Calculated properties

HSE06 gives Sn₃O₄ (tritin tetraoxide) (space group No. 14) (+3.6% (100) biaxial strain) a calculated band gap E_g of 2.71 eV. In the lab, Sn3O4 (P21/c) shows a band gap of 2.46 eV (powder, nanostructure, UV-vis diffuse reflectance).

HSE06 predicts that the cesium mercury tantalum chloride CsHgTaCl₆ (space group No. 149) has a calculated band gap E_g of 2.20 eV.

HSE03 predicts that AgBC4N4 (space group P-43m) has a calculated band gap E_g of 5.77 eV.

HSE06 gives the lithium rhodium iridium oxide Li₄RhIrO₆ (space group No. 5) a calculated band gap E_g of 1.12 eV.

HSE06 gives Sn₄Se₃Te (space group No. 166) a calculated band gap E_g of 0.00 eV.

HSE06 predicts that perovskite bismuth indate (space group No. 33) has a calculated band gap E_g of 4.17 eV.

HSE06 predicts that Cu₂CaGeS₄ (space group No. 121) has a calculated band gap E_g of 2.52 eV.

HSE06 predicts that ZnGa₂S₄ (zinc gallium sulfide) (space group No. 111) has a calculated band gap E_g of 3.14 eV.